Calculated properties

[DFT-r2SCAN] B2 ZrCo in Pm-3m, no spin: formation energy = -0.12 eV per atom; vs expt.: ZrCo (Pm-3m): formation enthalpy -71.6 kJ/mol (298 K, direct synthesis calorimetry)
[r²SCAN+rVV10] CuMoCl5 in C2/m: formation energy = -1.07 eV per atom
[DFT-r2SCAN] π-HoBO3: formation energy = -3.41 eV per atom
[r²SCAN+rVV10] MnVTe2 in R-3m: formation energy = -0.52 eV per atom
[rev-vdW-DF2] aluminium oxyiodide in Pmmn, #59: formation energy = -1.90 eV per atom
[DFT (LDA)] TiHfCP in P4/mmm, #123: formation energy = -0.72 eV per atom
[DFT-r2SCAN] vanadium cobalt nickel silicide (V4Co2Ni3Si3) in Amm2, #38: formation energy = -0.47 eV per atom
[r²SCAN+U] rubidium lithium nickel fluoride (RbLiNiF6) in F-43m, #216: formation energy = -2.30 eV per atom
[DFT-r2SCAN] calcium aluminum selenide (CaAl2Se4) in I422, #97: formation energy = -1.38 eV per atom
[r²SCAN+U] platinum cobalt oxide in R-3m, #166: formation energy = -1.01 eV per atom
[DFT-PBE] NaGd3F10 in R3m: formation energy = -3.82 eV per atom
[HSE06+D3] Te2Se in R3m, #160: formation energy = 0.08 eV per atom